compound	space group	theory	remark	result	experiment
La$_{0.9}$Sc$_{0.1}$O$_{1.5}$/Ga$_2$AsP stack	-	r²SCAN with hybrid band edges	a learned potential made the glass; this method failed its lab check	electron injection barrier 1.452 eV; hole injection barrier 1.725 eV	-
Nd3VO4Se3	Pm	r²SCAN shifted to the HSE06 gap	4f levels left out	calculated absorption onset energy minus bandgap 0.42 eV; lowest photon energy with direct absorption coefficient α$_{dir}$ ≥ 10 μm⁻¹ 3.08 eV; direct absorption coefficient at 589 nm 0.00 per μm; limiting efficiency of a 0.5-micrometre-thick solar cell based on the direct absorption spectrum 12.2 %	-
TbMg2	P63/mmc	DFT-r2SCAN	-	density of states at the Fermi energy 0.97 per eV per atom	-
triclinic Na$_3$TiP$_3$O$_9$N	P1, No. 1	r²SCAN+U	-	cell volume per atom 12.7 Å³ per atom	Na3TiP3O9N (P213): volume 12.60 Å³/atom (298 K, diffraction)